DFT results

At the PBEsol, quasi-harmonic to first order, at constant pressure level, dolomite-type SrSn(BO₃)₂ shows a Cp at 300 K (PBEsol) of 163 J/(mol K). As measured, ZrC (Fm-3m) has a heat capacity of 37.8 J/(mol K) (B1). According to r²SCAN, quasi-harmonic to first order, at constant pressure, with the electrons' part, if any, rock-salt ZrC has a CP (r²SCAN, T = 300 K) of 38.4 J/(mol K). According to DFT-PBE, IrRhAl2 [P4/mmm] has an isotropically averaged linear thermal expansion coefficient (TEC) at 300 K of 8.939 ppm/°C, a Grüneisen parameter at 300 K of 2.073, a heat capacity at 300 K under constant pressure of 92.00 J/(mol K) and a standard entropy at 298.15 K of 108.24 J/(mol K). According to DFT-PBEsol, LaZn [Pm3̄m] has an isotropically averaged linear thermal expansion coefficient (TEC) at 300 K of 11.26 ppm/°C, a heat capacity at 300 K under constant pressure of 50.94 J/(mol K) and a standard entropy at 298.15 K of 95.90 J/(mol K). When RuTe2 (Pa-3) is measured, the heat capacity is 72.42 J/(mol K) (powder, 298.15 K, adiabatic calorimetry) and the standard entropy is 94.95 J/(mol K) (powder, 298.15 K, adiabatic calorimetry). At the PET-OMAD-S (machine-learned potential) level, pyrite-type RuTe₂ shows a lowest zone-center optical phonon frequency (negative if imaginary) of 91.30 cm^-1, an isotropically averaged linear thermal expansion coefficient (TEC) at 300 K of 7.405 ppm/°C, a Grüneisen parameter at 300 K of 1.390, a heat capacity at 300 K under constant pressure of 71.55 J/(mol K) and a standard entropy at 298.15 K of 99.63 J/(mol K). At the PET-OMAD-S (machine-learned potential) level, BeHgS₂ [P4̄m2] shows an isotropically averaged linear thermal expansion coefficient (TEC) at 300 K of 7.490 ppm/°C, a Grüneisen parameter at 300 K of 0.897, a heat capacity at 300 K under constant pressure of 85.60 J/(mol K) and a standard entropy at 298.15 K of 115.80 J/(mol K). According to PET-OMAD-S (machine-learned potential), HfTi₃Ni₄Sn₄ [P4̄3m] has an isotropically averaged linear thermal expansion coefficient (TEC) at 300 K of 9.199 ppm/°C, a Grüneisen parameter at 300 K of 1.594, a heat capacity at 300 K under constant pressure of 282.4 J/(mol K) and a standard entropy at 298.15 K of 365.6 J/(mol K). Experiment gives AlH3 (R-3c) a standard entropy of 7.18 cal/(mol K) (hexagonal, 298.15 K, low-temperature calorimetry). At the PET-OMAD-S (machine-learned potential) level, alpha-alane (AlH₃) shows a standard entropy at 298.15 K of 32.928 J/(mol K). At the PET-OMAD-S (machine-learned potential) level, RbLiSe [P4/nmm] shows a lowest zone-center optical phonon frequency (negative if imaginary) of 68.35 cm^-1, an isotropically averaged linear thermal expansion coefficient (TEC) at 300 K of 28.89 ppm/°C, a linear thermal expansivity normal to the c-axis at 300 K of 35.67 ppm/°C, a linear thermal expansivity along c at 300 K of 15.34 ppm/°C, a Grüneisen parameter at 300 K of 1.304 and a heat capacity at 300 K under constant pressure of 72.54 J/(mol K). According to PET-MAD, harmonic (on a structure that the potential relaxed and DFT didn't), SrGa₂Sn₄ [Cm] (element: Sr) has an ω_upper/ω_lower of the lowest phonon gap (MLIP, 1 if none) of 1, a zero-point vibrational energy (ZPVE) from a machine-learning interatomic potential of 22.2 meV per atom, a MLIP vibrational entropy S_vib at 298 K of 299.6 J/(mol K), a lattice specific heat Cv at 298 K (harmonic phonons, ML potential) of 168.7 J/(mol K), a strontium phonon band centre from a machine-learned interatomic potential of 78 cm^-1 and a 1D u_rms (Sr, 298 K, ML potential) of 0.140 Å. According to a learned potential, quasi-harmonic to first order, at constant pressure, on a structure that the potential relaxed and DFT didn't, Mg₂Pd₅Hg₂Cd [P4/mmm] has a Cp at 300 K (MLIP) of 245 J/(mol K). According to DFT-PBEsol, ZnCdSeTe [Pmm2] has a lowest zone-center optical phonon frequency (negative if imaginary) of 41.04 cm^-1, an isotropically averaged linear thermal expansion coefficient (TEC) at 300 K of 6.445 ppm/°C, a Grüneisen parameter at 300 K of 0.693, a heat capacity at 300 K under constant pressure of 96.68 J/(mol K) and a standard entropy at 298.15 K of 169.16 J/(mol K). In experiments on SrRuO3 (Pnma), the Sommerfeld coefficient is 33 mJ/(mol K²). In experiments on SrRuO3 (phase not stated), the band gap is 0 eV (metallic, no gap). According to PBEsol+DMFT at 600 K, paramagnetic, cubic SrRuO₃ [Pm3̄m] (double counting: following, kelvin: 600) has a DMFT gap in the paramagnetic phase of 0.0 eV, a mass renormalisation factor within DMFT of 2.3, a Sommerfeld coefficient γ per formula unit from DMFT of 39.3 mJ/(mol K²), a max. long-lived local moment mz (DMFT, PM phase) of 1.1 μB and a maximum instantaneous local moment along a single axis (DMFT) of 1.79 μB. At the r²SCAN, quasi-harmonic to first order, at constant pressure, with the electrons' part, if any level, Li2SiF6 [P321] shows a CP (r²SCAN, T = 300 K) of 176.4 J/(mol K). At the PBEsol, quasi-harmonic to first order, at constant pressure level, Ag₂ZnCl₄ [Fd3̄m] shows a Cp at 300 K (PBEsol) of 170.1 J/(mol K). At the PET-OMat, anharmonic (SCPH), at 300 K (on a structure that the potential relaxed and DFT didn't) level, CaCu(CO₃)₂ [P1̄] (temperature: 300) shows a mean atomic volume at 300 K by SCPH with a machine-learned force field (MLFF) of 11.60 A^3/atom and a vibrational entropy at 300 K from SCPH with a machine-learning potential of 181 J/(mol K). At the self-consistent phonons (a learned potential corrected by r²SCAN, on DFT's structure as the potential relaxed it when warm) level, roquesite (CuInS₂) (temperature: 300) shows a vibrational free energy at 300 K from SCPH with an r2SCAN-corrected potential of -18.7 meV per atom, a SCPH phonon entropy Sph(300 K) from an ML potential with an r²SCAN correction of 132.8 J/(mol K), a temperature above which the structure is dynamically stable by SCPH with a machine-learning potential corrected to r2SCAN of 0.0 K and an anharmonicity score at 300 K for classical nuclei from SCPH with an r²SCAN-corrected ML potential of 0.27. According to a learned potential, harmonic, on a structure that the potential relaxed and DFT didn't, Hf₂NCl₂ [P3̄m1] has an ω_upper/ω_lower of the lowest phonon gap (MLIP, 1 if none) of 1.09, a zero-point vibrational energy (ZPVE) from a machine-learning interatomic potential of 45.9 meV per atom and a MLIP vibrational entropy S_vib at 298 K of 136.5 J/(mol K). According to a learned potential, harmonic, on a structure that the potential relaxed and DFT didn't, Rh₃Te₄ [C2/m] (element: Te) has an ω_upper/ω_lower of the lowest phonon gap (MLIP, 1 if none) of 1, a zero-point vibrational energy (ZPVE) from a machine-learning interatomic potential of 25.5 meV per atom, a MLIP vibrational entropy S_vib at 298 K of 264.6 J/(mol K), a tellurium phonon band centre from a machine-learned interatomic potential of 131 cm^-1 and a 1D u_rms (Te, 298 K, ML potential) of 0.080 Å. According to PET-OMAD-S (machine-learned potential), Li4Zn4As3P [P-43m] has an isotropically averaged linear thermal expansion coefficient (TEC) at 300 K of 16.27 ppm/°C, a Grüneisen parameter at 300 K of 1.311, a heat capacity at 300 K under constant pressure of 274.6 J/(mol K) and a standard entropy at 298.15 K of 344.6 J/(mol K). According to PET-OMAD-S (machine-learned potential), Fe₂ZrSi₂ [I4/mmm] has a lowest zone-center optical phonon frequency (negative if imaginary) of 157.4 cm^-1, an isotropically averaged linear thermal expansion coefficient (TEC) at 300 K of 7.997 ppm/°C, a Grüneisen parameter at 300 K of 1.665, a heat capacity at 300 K under constant pressure of 107.10 J/(mol K) and a standard entropy at 298.15 K of 117.20 J/(mol K). In experiments on SiO2 (P42/mnm), the standard entropy is 24 J/(mol K) (polycrystal, 298.15 K, thermal relaxation calorimetry). At the PET-OMAD-S (machine-learned potential) level, stishovite (SiO2) [P42/mnm] shows a standard entropy at 298.15 K of 25.815 J/(mol K). At the PET-OMAD-S (machine-learned potential) level, zinc-blende BeSe shows an isotropically averaged linear thermal expansion coefficient (TEC) at 300 K of 7.113 ppm/°C, a Grüneisen parameter at 300 K of 0.835, a heat capacity at 300 K under constant pressure of 39.68 J/(mol K) and a standard entropy at 298.15 K of 43.70 J/(mol K). According to a learned potential, quasi-harmonic to first order, at constant pressure, on a structure that the potential relaxed and DFT didn't, LuY₂Tc [Pnma] has a Cp at 300 K (MLIP) of 98.0 J/(mol K).